fluorite-type ErH₂ by HSE06 hybrid DFT => DOS within ~0.2 eV of EF 1.391 states/eV per atom, spin polarization near EF -86.28 %, maximum site-projected spin moment 2.804 μB; vs experimental value: ordered moment = 2.75 μB (powder, for Er, 166Er Mössbauer hyperfine field)
Ti₃NiAl₂N in #227, V_Al (q = 0), Al-rich conditions by r2SCAN meta-GGA => formation energy before relaxation 3.37 eV
Na₃NbS₄(100) surface in #43, terminated by half a layer of S over S, S, NaS, Na, NaNb, NaNb, Na, NaS, S, S, S, 2 S, S, Na, Nb, Na₄S₂, Nb, Na, S, 2 S, S, S, S, NaS, Na, NaNb, NaNb, Na, NaS, S, S, S, 2 S and S, from the bulk band edges by r2SCAN meta-GGA => surface ionisation energy 6.57 eV
CoSi(BO₃)₂ in #148 by r2SCAN+U and HSE06 => highest polar LO phonon frequency 1446 cm-1